r²SCAN+rVV10 predicts that Mg₄CuAg₃Sb₄ (No. 120) has an enthalpy of formation of -0.25 eV/atom.
DFT-r2SCAN gives Ti₃SiC (No. 63) a mean imaginary part of the interband dielectric function from 800 to 2500 nm of 22.
DFT-r2SCAN predicts that the point defect Nb_Hf in ordered Hf₀.₅Zr₀.₅N (No. 59) (1 in 8) has an a-axis lattice constant of 3.156 Å, a lattice parameter b of 5.457 Å, a cell length c of 5.468 Å, a mean distance between the dopant and its 6 nearest neighbours of 2.246 Å and a relative change in volume per atom of -0.566 %.
r²SCAN+rVV10 predicts that C12H12AlCl2N (P21) has a C 2p PDOS per atom integrated over occupied states of 2.9, a DOS-weighted average of E − E_VBM over occupied C 2p states of -4.58 eV, a Cl 3p PDOS per atom integrated over occupied states of 5.5 and a DOS-weighted average of E − E_VBM over occupied Cl 3p states of -2.51 eV.
Experiment gives C6H9BrINO (P21/c) a volume of 12.40 Å³/atom (200 K, diffraction). r²SCAN+rVV10 predicts that C₆H₉BrINO (No. 14) has an average volume per atom of 11.9 Å^3/atom.
DFT-PBEsol gives Hf₂CrN (No. 194) (remark: not the ground state) an average volume per atom of 14.6 Å^3/atom.
DFT-r2SCAN predicts that MgGa2TeS6 (C2/c) has a band-gap shift per unit pressure of 22.3 meV/GPa, a calculated derivative of the band gap with respect to ln V of -1.13 eV, a calculated volume deformation potential of the minimum direct band gap of -0.97 eV and a bulk modulus under hydrostatic loading of 50.6 GPa.
DFT-r2SCAN gives InAl₂BN₄ (No. 111) (+3.6% uniaxial strain along [001]) an average volume per atom of 10.4 Å^3/atom.